## Cu2La (P6/mmm), at 5 GPa
optB88-vdW results
min. optical phonon freq. at Γ (imag. as negative): 120.6 cm^-1

## ZrTiC2 (I41/amd)
r2SCAN results
min. optical phonon freq. at Γ (imag. as negative): 208.9 cm^-1

## NbRuPtTi (P4mm)
PET-MAD-S 1.6 (machine-learned potential) results
min. optical phonon freq. at Γ (imag. as negative): 84.19 cm^-1

## hcp silver
LDA results
min. optical phonon freq. at Γ (imag. as negative): 75.35 cm^-1

## rock-salt lanthanum monotelluride, -3% biaxial strain in the (111) plane
PBE results
min. optical phonon freq. at Γ (imag. as negative): 144.9 cm^-1

## hcp lutetium
r2SCAN results
min. optical phonon freq. at Γ (imag. as negative): 67.38 cm^-1
phonon resistivity ρph perpendicular to c at T = 300 K: 73.38 μΩ-cm
phonon resistivity ρph parallel to c at T = 300 K: 31.99 μΩ-cm
EPC constant λ: 0.657
electronic mean free path ℓ at 300 K: 2.289 nm
measured: resistivity = 76.6 μΩ cm (in the basal plane, 295 K, handbook value), resistivity = 34.7 μΩ cm (along c, 295 K, handbook value), electron–phonon coupling constant = 0.31

## CdCl2 (cadmium chloride) (R-3m)
PBE+D3(BJ) results
min. optical phonon freq. at Γ (imag. as negative): 127.3 cm^-1
average κL at 300 K: 2.300 W/(m·K)
in-plane (⊥ c) lattice thermal conductivity at 300 K: 3.003 W/(m·K)
phonon thermal conductivity along the c-axis at 300 K: 0.894 W/(m·K)
direction-averaged lattice contribution to the thermal conductivity at 300 K with every element isotopically pure: 2.315 W/(m·K)

## half-Heusler NiTiSi
PET-OMat-S (machine-learned potential) results
min. optical phonon freq. at Γ (imag. as negative): 292.8 cm^-1

## Cu6RhIr (P-6m2)
PBEsol results
min. optical phonon freq. at Γ (imag. as negative): 67.45 cm^-1
phonon resistivity ρph perpendicular to c at T = 300 K: 18.08 μΩ-cm
phonon resistivity ρph parallel to c at T = 300 K: 26.30 μΩ-cm
EPC constant λ: 0.258
electronic mean free path ℓ at 300 K: 6.133 nm

## Ag3Ta (Pm-3m)
EAM (force field) results
min. optical phonon freq. at Γ (imag. as negative): 113.5 cm^-1

## TiH2 (titanium hydride) (P42/mnm)
PBEsol results
min. optical phonon freq. at Γ (imag. as negative): -596.5 cm^-1

## MgZnO2 (R-3m)
PBEsol results
min. optical phonon freq. at Γ (imag. as negative): 163.3 cm^-1
average κL at 300 K: 10.43 W/(m·K)
in-plane (⊥ c) lattice thermal conductivity at 300 K: 11.12 W/(m·K)
phonon thermal conductivity along the c-axis at 300 K: 9.037 W/(m·K)
direction-averaged lattice contribution to the thermal conductivity at 300 K with every element isotopically pure: 10.69 W/(m·K)

## GaScYN3 (P3m1)
PET-MAD-S 1.6 (machine-learned potential) results
min. optical phonon freq. at Γ (imag. as negative): 88.93 cm^-1

## Al2Mo3Ti3 (R32)
PET-OMat-S (machine-learned potential) results
min. optical phonon freq. at Γ (imag. as negative): 103.0 cm^-1

## NiHfGe (F-43m), -2.4% biaxial strain in the (001) plane
PBEsol results
min. optical phonon freq. at Γ (imag. as negative): 188.6 cm^-1
average κL at 300 K: 20.53 W/(m·K)
in-plane (⊥ c) lattice thermal conductivity at 300 K: 21.47 W/(m·K)
phonon thermal conductivity along the c-axis at 300 K: 18.66 W/(m·K)
direction-averaged lattice contribution to the thermal conductivity at 300 K with every element isotopically pure: 21.35 W/(m·K)

## CsCl-type AgMg, +1.5% biaxial strain in the (001) plane
PBEsol results
remark: doubtful: the k-mesh, or the interpolation on it, may be too coarse
min. optical phonon freq. at Γ (imag. as negative): 202.0 cm^-1
phonon resistivity ρph perpendicular to c at T = 300 K: 3.916 μΩ-cm
phonon resistivity ρph parallel to c at T = 300 K: 3.890 μΩ-cm
EPC constant λ: 0.238
electronic mean free path ℓ at 300 K: 24.75 nm
measured: unstrained AgMg (Pm-3m): resistivity = 4.873 μΩ cm

## TaHfC2 (P4/nmm)
r2SCAN results
min. optical phonon freq. at Γ (imag. as negative): 114.0 cm^-1

## HfPtSi (F-43m)
rSCAN results
min. optical phonon freq. at Γ (imag. as negative): 182.9 cm^-1

## 2H-germanium, +2.4% biaxial strain in the (0001) plane, other dimensions held
Tersoff (force field) results
min. optical phonon freq. at Γ (imag. as negative): 106.5 cm^-1

## TaMo2 (I4/mmm)
PET-MAD-S 1.6 (machine-learned potential) results
min. optical phonon freq. at Γ (imag. as negative): 142.4 cm^-1

## Ba2NF (R-3m)
PBEsol results
min. optical phonon freq. at Γ (imag. as negative): 42.01 cm^-1

## rhombohedral perovskite lanthanum aluminate
PBEsol results
min. optical phonon freq. at Γ (imag. as negative): 30.10 cm^-1
average κL at 300 K: 7.696 W/(m·K)
in-plane (⊥ c) lattice thermal conductivity at 300 K: 7.015 W/(m·K)
phonon thermal conductivity along the c-axis at 300 K: 9.057 W/(m·K)
direction-averaged lattice contribution to the thermal conductivity at 300 K with every element isotopically pure: 7.703 W/(m·K)
measured: thermal conductivity = 9 W/(m K) (295 K), thermal conductivity = 11.5 W/(m K) (295 K, dc heated bar)

## AlWHfC (P-6m2)
PET-OMAD-S (machine-learned potential) results
min. optical phonon freq. at Γ (imag. as negative): 57.84 cm^-1

## NbTaN2 (P-6m2)
PET-OMat-S (machine-learned potential) results
min. optical phonon freq. at Γ (imag. as negative): 170.3 cm^-1

## TaZrCN (P3m1)
PBEsol results
min. optical phonon freq. at Γ (imag. as negative): 168.3 cm^-1
phonon resistivity ρph perpendicular to c at T = 300 K: 25.85 μΩ-cm
phonon resistivity ρph parallel to c at T = 300 K: 12.35 μΩ-cm
EPC constant λ: 0.330
electronic mean free path ℓ at 300 K: 10.90 nm

## cubic aluminum phosphide, +0.8% biaxial strain in the (110) plane
WC results
min. optical phonon freq. at Γ (imag. as negative): 426.9 cm^-1

## beta-tin, +1.6% biaxial strain in the (001) plane
WC results
min. optical phonon freq. at Γ (imag. as negative): 28.95 cm^-1

## SiSe2 (silicon diselenide) (I-42d)
PBEsol results
min. optical phonon freq. at Γ (imag. as negative): 64.78 cm^-1

## cubic K3Bi (Fm-3m)
PBEsol results
min. optical phonon freq. at Γ (imag. as negative): 53.97 cm^-1

## BeCdSSe (P3m1)
MACE-MPA-0+D3(BJ) (machine-learned potential) results
min. optical phonon freq. at Γ (imag. as negative): 64.96 cm^-1

## ZrHf3C4 (P4/mmm)
PET-MAD-S 1.6 (machine-learned potential) results
min. optical phonon freq. at Γ (imag. as negative): 101.4 cm^-1

## NiAs-type palladium monotelluride, at 3 GPa
PET-OMAD-S (machine-learned potential) results
min. optical phonon freq. at Γ (imag. as negative): 90.78 cm^-1